compound & space group & system & method & remark & result & lab value \\
\hline
orthorhombic Sr$_3$AlAs$_3$ & Cmce, no. 64 & - & HSE06 hybrid DFT & - & calculated least direct gap 1.58 eV; calculated band gap with spin-orbit coupling 1.53 eV & - \\
tetragonal MnAlSi & P4/nmm, no. 129 & - & r2SCAN+rVV10 & - & energy of formation -0.34 eV per atom & - \\
orthorhombic NaTlSSe & I2$_1$2$_1$2$_1$, no. 24 & - & r2SCAN meta-GGA & - & lowest optical phonon at the zone centre (negative if imaginary) 51.45 cm⁻¹ & - \\
trigonal SiO$_2$ & P$\bar{3}$m1, no. 164 & - & HSE06+BSE & - & binding energy of the lowest direct exciton 0.803 eV; energy of the lowest bright exciton 7.838 eV; onset of strong absorption (10 per μm) 7.717 eV; reflectance at 589 nm 7.206 %; refractive index at 589 nm 1.734; refractive index at 193 nm 1.929 & SiO2 (quartz, P3121): refractive index 1.5 (mean value); SiO2 (α-quartz, P3121): exciton binding energy 0.6 eV (single crystal, approximate, absorption edge minus first exciton peak) \\
D022 TaAl$_3$ & - & biaxially strained by -1% in the (001) plane & SCAN & - & volume 15.2 Å³ per atom & unstrained TaAl3 (I4/mmm): volume 15.75 Å³/atom (293 K, diffraction) \\
monoclinic LiSrFeF$_6$ & P2$_1$/c, no. 14 & calculated at 300 K & r2SCAN+U & - & cubic forces at classical thermal displacements percent of harmonic 21; four phonon percent of heat carrying phonons scattering 11; tunnelling percent of conductivity 35 & - \\
rhombohedral Zr$_5$P$_2$Te$_4$ & R$\bar{3}$m, no. 166 & - & r2SCAN+rVV10 & - & bulk modulus 62 GPa & - \\
monoclinic Ca$_2$GaIrO$_6$ & P2$_1$/c, no. 14 & - & r2SCAN meta-GGA & - & mean on site force constant (Ca) 123 N/m; mean on site force constant (Ga) 218 N/m; mean on site force constant (Ir) 660 N/m; mean on site force constant (O) 189 N/m & - \\
triclinic NbSe$_2$Cl$_2$ & P$\bar{1}$, no. 2 & H in an interstitial position, at the chemical potential limit most favorable to the defect & r2SCAN+rVV10 with HSE06 band edges & - & formation energy with Fermi level in mid gap 1.46 eV & - \\
V2Mo3Cr2 & C2/m & - & r2SCAN with spin–orbit coupling & - & orbital moments (spins along b, V) -0.019 μB & - \\
YPd2Cu3 & P6/mmm & - & r2SCAN meta-GGA & - & reflectance (450 nm) 53 %; reflectance (550 nm) 55 %; reflectance (633 nm) 59 %; reflectance (650 nm) 60 % & - \\
tetragonal TiVGa & P4/nmm, no. 129 & - & r2SCAN meta-GGA & - & volume 14.9 Å³ per atom & - \\
cubic Cu$_4$SnSb & F$\bar{4}$3m, no. 216 & neutral Sb-on-Cu antisite, periodic cell with 24 atoms & DFT (PBEsol) & - & density of states within about 0.4 eV of the Fermi level 0.352 states/eV per atom & - \\
trigonal Ag$_2$InGaS$_4$ & P$\bar{3}$m1, no. 164 & - & SevenNet-0 (machine-learned potential) & - & elastic constant C44 2.40 GPa; Poisson's ratio (Hill average) 0.403 & - \\
Heusler HfPd2Sn & Fm-3m & - & PBEsol+D3(BJ)-ATM & without LO-TO splitting & top optical phonon 156 cm⁻¹ & - \\
triclinic La$_2$AgPdO$_6$ & P$\bar{1}$, no. 2 & - & r2SCAN meta-GGA & - & energy above hull 14 meV/atom; cohesive energy 5.27 eV/atom; density 7.24 g/cm³ & - \\
tetragonal MgPt$_5$P & P4/mmm, no. 123 & (101) slab, top layer Pt, then Pt and MgP & r2SCAN meta-GGA & - & work function 4.89 eV & - \\
orthorhombic MgNiMoO(PO$_4$)$_2$ & Pnma, no. 62 & - & r2SCAN+U & - & net moment 0.00 μB per atom & - \\
hexagonal Ti$_2$TaAlC$_2$ & P6$_3$/mmc, no. 194 & - & r2SCAN meta-GGA & - & interband ε2 (0.5 eV) 54; interband ε2 (0.75 eV) 34; interband ε2 (1 eV) 26; interband ε2 (1.25 eV) 24; interband ε2 (1.5 eV) 29; interband ε2 (2 eV) 17 & - \\
Na2Pt3O8 & C2/m & - & r2SCAN with spin–orbit coupling & - & magnetic anisotropy constant 14.6 MJ/m³; magnetic anisotropy energy 5.2 meV per magnetic atom; spin magnetisation 0.14 T & - \\
Mg3WN4 & Pmn21 & N vacancy, site 2a at 0 0.14 0.6, in the growth that favours it most & r2SCAN with HSE06 band edges & further charges may be stable & formation energy with Fermi level at valence band top (charge +3) -0.74 eV; formation energy with Fermi level at valence band top (charge +2) -1.20 eV; formation energy with Fermi level at valence band top (charge +1) -0.54 eV; formation energy with Fermi level at valence band top (charge 0) 2.69 eV; formation energy with Fermi level at valence band top (charge -1) 6.54 eV; formation energy with Fermi level at valence band top (charge -2) 11.17 eV & - \\
hexagonal BN & - & C–H defect pair (C$_{\mathrm{N}}$–H$_{\mathrm{i}}$) & HSE06 hybrid DFT & C_N–H_i(-2) is lower with its parts further apart & net spin moment (charge -2) 0 μB & - \\
Rh6ZnGa5 & Cmmm & - & r2SCAN meta-GGA & - & interband ε2 (3 eV) 13; interband ε2 (5 eV) 4.3 & - \\
monoclinic LiGe & P2/m, no. 10 & - & r2SCAN meta-GGA & - & width of the hyperbolic range of photon energy 0.00 eV; chroma C* 3; lightness L* 84; redness a* 1; yellowness b* -3; least plasma energy over polarisations 3.90 eV & - \\